| crystal | space group | system | theory | result | observed |
|---|---|---|---|---|---|
| T2-MgAl2C2(10-11) surface | - | top layer Al, then C | DFT (r2SCAN) | mean of the two principal surface stresses (tension positive) 1.8 N/m | - |
| Ga2Se2Te | R-3m | -0.5% biaxial strain in the (0001) plane | rVV10 | lowest Γ-point phonon frequency excluding acoustic modes (imaginary reported as negative) -44.15 cm^-1 | - |
| germanium telluride (GeTe) | Pnma | - | r²SCAN+rVV10 | shear elastic modulus 14.0 GPa; elastic modulus (E) 35.5 GPa; ν 0.27; crystallographic density Dx 5.86 g/cc; incompressibility K 22.6 GPa; universal anisotropic index 4.6 | GeTe (R3m): shear modulus 20 GPa (resonant ultrasound spectroscopy at room temperature), Poisson's ratio 0.27 (resonant ultrasound spectroscopy at room temperature), bulk modulus 49.9 GPa; GeTe (rhombohedral, R3m): Young's modulus 58.5 GPa (ceramic, 300 K, derived from ultrasonic sound velocities), density 6.19 g/cm³ |
| Cs5PtO2Se | P4/mmm | - | hybrid DFT (HSE06) | calculated smallest direct gap 1.57 eV | - |
| Ca3Au4Al7 | C2/m | - | DFT (r2SCAN) | hyperbolic bandwidth 0.00 eV; ⟨ε2^inter⟩ (800–2500 nm) 53 | - |
| La2O2Se | P-3m1 | Se on O's site | r²SCAN with HSE06 band edges | zero-phonon transition energy for electron capture by the q = +1 defect 2.88 eV; structural relaxation energy after a defect of charge +1 captures an electron 0.63 eV; mean phonon energy Eph for capture of an electron by the +1 charge state 27 meV; Huang–Rhys factor (lower bound) for electron capture in the +1 charge state 23.8; classical electron capture barrier ΔEb (initial charge +1) 1.99 eV; peak emission energy Eem for electron capture at charge +1 (if radiative) 2.25 eV | - |
| Ta6S | P-1 | 600 K | DFT (r2SCAN) | phonon frequency below which 50% of the heat is carried for a grain size of 100 nm 60 cm^-1; phonon frequency below which 90% of the heat is carried for a grain size of 100 nm 158 cm^-1 | - |
| BiSc6Se5 | C2/m | - | DFT (r2SCAN) | minimum over directions of the r2SCAN phonon-limited resistivity ρ at 300 K 66.79 μΩ·cm | - |
| CdZn6Te7 | R3m | - | DFT-PBEsol | atomic volume 29 Å^3/atom | - |
| Zr2InN | - | slab cut parallel to the (11-20) plane, approximately 10 Å thick, indexed in the unit cell of the ordered structure | DFT-PBEsol | electron work function 3.4 eV | - |
| Ba2CoZnO2S2 | P3m1 | - | v2-sregTM | direction-averaged hole mass mh (harmonic mean) 0.743 mₑ; max. atomic spin moment ms 2.457 μ_B | - |
| CeNiV2O8 | P-3m1 | - | r²SCAN+U | principal EFG component Vzz at the Ni site 0.066 ×10²¹ V/m²; EFG asymmetry (Ni) 0.00; Ni NQCC (absolute value) 0.260 MHz; highest nuclear quadrupole resonance frequency of nickel 0.130 MHz; principal EFG component Vzz at the V site -0.26 ×10²¹ V/m²; EFG asymmetry (V) 0.00 | - |